First-principles data

* Li4SnS4 (Pnma): DFT-r2SCAN highest phonon frequency 475 cm-1, highest longitudinal phonon frequency at gamma 475 cm-1, mean phonon frequency 241 cm-1, Debye temperature of the mean phonon frequency 462 K, widest phonon gap 0 cm-1, zero point energy 44.8 meV/atom
* BiCu3O2(SeO3)2I (No. 59): r2SCAN+rVV10 highest phonon frequency 826 cm-1, mean phonon frequency 314 cm-1, Debye temperature of the mean phonon frequency 603 K, widest phonon gap 86 cm-1, zero point energy 58.4 meV/atom, isochoric specific heat at 298 K 0.367 J/(g K)
* CaZn2(PO4)2 (P-1): DFT-r2SCAN highest phonon frequency 1195 cm-1, highest longitudinal phonon frequency at gamma 1195 cm-1, mean phonon frequency 457 cm-1, Debye temperature of the mean phonon frequency 877 K, widest phonon gap 260 cm-1, zero point energy 85.0 meV/atom
* Ti2Ni2SnSb (No. 122): DFT-r2SCAN highest phonon frequency 263 cm-1, mean phonon frequency 185 cm-1, Debye temperature of the mean phonon frequency 355 K, widest phonon gap 26 cm-1, zero point energy 34.4 meV/atom, isochoric specific heat at 298 K 0.307 J/(g K)
* Pd2ZrIn (Fm-3m): DFT-r2SCAN highest phonon frequency 187 cm-1, mean phonon frequency 113 cm-1, Debye temperature of the mean phonon frequency 217 K, widest phonon gap 0 cm-1, zero point energy 21.0 meV/atom, isochoric specific heat at 298 K 0.231 J/(g K) [experiment: Debye temperature = 236 K (Heusler, ceramic, calorimetric, specific heat)]
* Ca2PbAlF9 (P-1): r2SCAN+rVV10 highest phonon frequency 668 cm-1, highest longitudinal phonon frequency at gamma 668 cm-1, mean phonon frequency 284 cm-1, Debye temperature of the mean phonon frequency 545 K, widest phonon gap 68 cm-1, zero point energy 52.8 meV/atom
* MnInCrSe3 (No. 63): DFT-r2SCAN highest phonon frequency 282 cm-1, mean phonon frequency 134 cm-1, Debye temperature of the mean phonon frequency 258 K, widest phonon gap 12 cm-1, zero point energy 25.0 meV/atom, isochoric specific heat at 298 K 0.312 J/(g K)
* Ba2RuIrO6 (R-3m): DFT-r2SCAN (remark: has imaginary modes; may be too low, without LO-TO splitting) highest phonon frequency 705 cm-1
* RhF4 (No. 43): DFT-r2SCAN (remark: may be too low, without LO-TO splitting) highest phonon frequency 693 cm-1
* SrSb2Se4 (No. 63): r2SCAN+rVV10 (remark: has imaginary modes; may be too low, without LO-TO splitting) highest phonon frequency 209 cm-1
* ordered Hf0.5Zr0.5GeO4 (No. 119): DFT-r2SCAN highest phonon frequency 946 cm-1, mean phonon frequency 402 cm-1, Debye temperature of the mean phonon frequency 771 K, widest phonon gap 153 cm-1, zero point energy 74.8 meV/atom, isochoric specific heat at 298 K 0.401 J/(g K)
* AuGeP (C2): DFT-r2SCAN highest phonon frequency 433 cm-1, mean phonon frequency 211 cm-1, Debye temperature of the mean phonon frequency 404 K, widest phonon gap 55 cm-1, zero point energy 39.2 meV/atom, isochoric specific heat at 298 K 0.224 J/(g K)
* Ho-211 (BaHo2CuO5): DFT-r2SCAN highest phonon frequency 614 cm-1, highest longitudinal phonon frequency at gamma 614 cm-1, mean phonon frequency 281 cm-1, Debye temperature of the mean phonon frequency 540 K, widest phonon gap 0 cm-1, zero point energy 52.3 meV/atom
* HoAsS (No. 62): DFT-r2SCAN (remark: may be too low, without LO-TO splitting) highest phonon frequency 307 cm-1
* CdBeS2 (No. 33): DFT-r2SCAN highest phonon frequency 589 cm-1, highest longitudinal phonon frequency at gamma 589 cm-1, mean phonon frequency 277 cm-1, Debye temperature of the mean phonon frequency 532 K, widest phonon gap 120 cm-1, zero point energy 51.6 meV/atom
* Ba2MgSe3 (No. 62): r2SCAN+rVV10 highest phonon frequency 313 cm-1, highest longitudinal phonon frequency at gamma 313 cm-1, mean phonon frequency 131 cm-1, Debye temperature of the mean phonon frequency 252 K, widest phonon gap 81 cm-1, zero point energy 24.4 meV/atom
* RbPSe2S (No. 71): r2SCAN+rVV10 highest phonon frequency 538 cm-1, highest longitudinal phonon frequency at gamma 538 cm-1, mean phonon frequency 185 cm-1, Debye temperature of the mean phonon frequency 355 K, widest phonon gap 88 cm-1, zero point energy 34.5 meV/atom
* cotunnite-type SrH2: DFT-r2SCAN highest phonon frequency 1118 cm-1, highest longitudinal phonon frequency at gamma 1118 cm-1, mean phonon frequency 575 cm-1, Debye temperature of the mean phonon frequency 1102 K, widest phonon gap 375 cm-1, zero point energy 106.8 meV/atom
* BaPtRhO6 (P312): DFT-r2SCAN (remark: may be too low, without LO-TO splitting) highest phonon frequency 647 cm-1
* Rb3W2Cl9 (No. 194): r2SCAN+U+rVV10 highest phonon frequency 337 cm-1, mean phonon frequency 145 cm-1, Debye temperature of the mean phonon frequency 277 K, widest phonon gap 41 cm-1, zero point energy 26.9 meV/atom, isochoric specific heat at 298 K 0.350 J/(g K)
* SrLa2SnO6 (R-3): DFT-r2SCAN highest phonon frequency 634 cm-1, mean phonon frequency 283 cm-1, Debye temperature of the mean phonon frequency 544 K, widest phonon gap 7 cm-1, zero point energy 52.7 meV/atom, isochoric specific heat at 298 K 0.358 J/(g K)
* C6H8N2 (No. 14): r2SCAN+rVV10 highest phonon frequency 3127 cm-1, mean phonon frequency 1216 cm-1, Debye temperature of the mean phonon frequency 2332 K, widest phonon gap 1417 cm-1, zero point energy 226.1 meV/atom, isochoric specific heat at 298 K 1.27 J/(g K)
* GaAsO4 (No. 20): DFT-r2SCAN highest phonon frequency 967 cm-1, highest longitudinal phonon frequency at gamma 967 cm-1, mean phonon frequency 419 cm-1, Debye temperature of the mean phonon frequency 804 K, widest phonon gap 257 cm-1, zero point energy 77.9 meV/atom
* galena (PbS): r2SCAN+rVV10 highest phonon frequency 246 cm-1, highest longitudinal phonon frequency at gamma 225 cm-1, mean phonon frequency 113 cm-1, Debye temperature of the mean phonon frequency 216 K, widest phonon gap 0 cm-1, zero point energy 21.0 meV/atom [experiment: zone-centre LO phonon = 212 cm⁻¹ (cubic), Debye temperature = 229 K (from elastic constants)]